NaKPdC2 [P3m1] by EV93 → mean high-frequency relative permittivity 5.527, n_avg (long-wavelength limit, mean over directions) 2.351
Ba2InSbSe5 [Cmc2_1] by PBEsol → V/N 29.2 Å³/atom; vs experiment: volume = 29.56 Å³/atom (153 K, diffraction)
BaCa2CuF8 [P-1] by r2SCAN → electron density-of-states effective mass 23 mₑ, effective density of states for electrons at T = 300 K 2.7e+21 cm^-3, energy difference from the first conduction band to the next with the same spin 3.07 eV, effective hole mass for density of states calculations 30 mₑ, Nv at 300 K 4.1e+21 cm^-3, separation of the two highest valence bands in the VBM spin channel 0.00 eV
o-MAX TiMo2AlC2 by r2SCAN, Reuss's bound at 300 K → Reuss bulk modulus KR at 300 K (r2SCAN) 222.9 GPa
GeSi3C4 [Pmc2_1] by G0W0 from r2SCAN (with r2SCAN's spin-orbit coupling added) → calculated G0W0+SOC direct band gap 3.84 eV, calculated difference between the direct and fundamental band gaps (G0W0+SOC) 0.41 eV
Y4SnN2S [P-6m2], Te substituting for S, 1 in 4 by PBEsol → substitution energy 2.58 eV
RbMnHP3O10 [C2] by r2SCAN+U → electron occupation of the 4p subshell per rubidium atom 6.0, barycentre of the filled part of the Rb 4p band referenced to the valence band edge Ev -8.82 eV, electron occupation of the 3d subshell per manganese atom 4.8, barycentre of the filled part of the Mn 3d band referenced to the valence band edge Ev -3.63 eV, electron occupation of the 1s subshell per hydrogen atom 0.4, barycentre of the filled part of the H 1s band referenced to the valence band edge Ev -8.10 eV
NbRuCoTi [F-43m] by r2SCAN (remark: not the ground state) → V/N 14.7 Å³/atom
V4Mo3Fe [P4/mmm] by r2SCAN → maximum sphere-projected spin moment 2.47 Bohr magnetons
ZrAgZn [C2/m] by r2SCAN → real part of the dielectric function at 633 nm -3.5, imaginary part of the dielectric function at 633 nm 20
CdPb4Te5 [I4/mmm] by LDA → V/N 31.3 Å³/atom
Ag6TiF12 [R-3] by r2SCAN → shear modulus G 9.1 GPa, elastic modulus (E) 26.1 GPa, Poisson's ratio 0.43, ρ_calc 5.44 g cm⁻³, incompressibility K 61.1 GPa, AU 0.49
Sr-åkermanite (Sr2MgSi2O7) by r2SCAN+rVV10 → crystal cohesive energy 6.23 eV per atom
Pd9Sb2Te [P4/mmm] by r2SCAN → 4d-projected local density of states at the Fermi level per eV per palladium atom 0.55, 5s-projected local density of states at the Fermi level per eV per antimony atom 0.064, 5p-projected local density of states at the Fermi level per eV per antimony atom 0.60, 5s-projected local density of states at the Fermi level per eV per tellurium atom 0.049, 5p-projected local density of states at the Fermi level per eV per tellurium atom 1.28
Zr4BBr6 [Pbam] by r2SCAN+rVV10 → EFG Vzz (B) -0.25 ×10²¹ V/m², quadrupole asymmetry parameter for boron 0.96, abs(CQ) for B 0.241 MHz, highest-frequency B NQR line 0.138 MHz
C13H17BrO3 [P2_1] by HSE06 → calculated energy band gap 4.02 eV
rhombohedral LiTaO3, Mn_i diffusion, 2+ charge state, unpaired electrons: 5 by HSE06 → E_mig for 3D diffusion 2.50 eV
CaPdO3 [P63mc] by HSE06 → E_f -1.33 eV per atom
CdIn7Ga2ON9 [P1] by r2SCAN → E_f -0.29 eV per atom
BaCaSn [Pnma] by r2SCAN → rms atomic displacement of barium per Cartesian direction at 0 K 0.045 angstrom, rms atomic displacement of calcium per Cartesian direction at 0 K 0.056 angstrom, rms atomic displacement of tin per Cartesian direction at 0 K 0.043 angstrom
LaAgOTe [P4/nmm] by r2SCAN → rms atomic displacement of silver per Cartesian direction at 0 K 0.050 angstrom, rms atomic displacement of lanthanum per Cartesian direction at 0 K 0.034 angstrom, rms atomic displacement of oxygen per Cartesian direction at 0 K 0.059 angstrom, rms atomic displacement of tellurium per Cartesian direction at 0 K 0.039 angstrom
CdZnSeS [P3m1] by r2SCAN+SOC (remark: The undoped crystal's own electrons and holes change the coefficient by 10 μV/K or more up to 10¹⁸ per cm³ at 900 K, and the second set's often at heavier doping and lower temperature too. Those values hang on the gap, and on giving electrons and holes the same relaxation time. r2SCAN usually makes a gap too narrow. HSE06 gives these bands a gap of 1.53 eV) → undoped Seebeck coefficient at 600 K -621 μV/K, undoped Seebeck coefficient at 900 K -435 μV/K
WMo4 [C2/m] by r2SCAN → L* value 81, redness (a*) 1, b* (CIELAB color) -1, CIELAB chroma 1
Na2CuPd2O6 [C2/m] by r2SCAN+U → ΔE_hull 0.0 meV/atom, ρ_calc 5.38 g cm⁻³
SrAl2SiO3N2 [P2_12_12_1] by r2SCAN → effective hole mass parallel to a 3.0 mₑ, effective mass of holes in the b direction 7.6 mₑ, c-axis hole effective mass 43 mₑ
Eu3In2P4 [Pnnm] by r2SCAN0 → site-resolved spin magnetic moment of Eu 6.92 Bohr magnetons
Ag3In [I4/mmm] by r2SCAN → E_f -0.05 eV per atom
K2SiSe3 [C2/m] by r2SCAN+rVV10 → effective mass of holes in the b direction 1.4 mₑ, m* of holes at 8° from the normal to (001) 1.6 mₑ, mh at 8° to [100] 3.6 mₑ
Co4Al3Si [P4/mmm] by r2SCAN+SOC → spin magnetisation 0.21 T
Ti2VRh5 [Pbam] by r2SCAN → shear modulus G 78.1 GPa, elastic modulus (E) 211 GPa, Poisson's ratio 0.35, ρ_calc 9.75 g cm⁻³, incompressibility K 236 GPa, AU 0.55
CdSnGe2P3As [P1] by PBEsol → density of states within about 0.2 eV of the Fermi energy 0.163 states/eV per atom
monoclinic VTe2 [C2/m], sheet, 1 layer by rVV10 → cleaving energy 0.50 J/m^2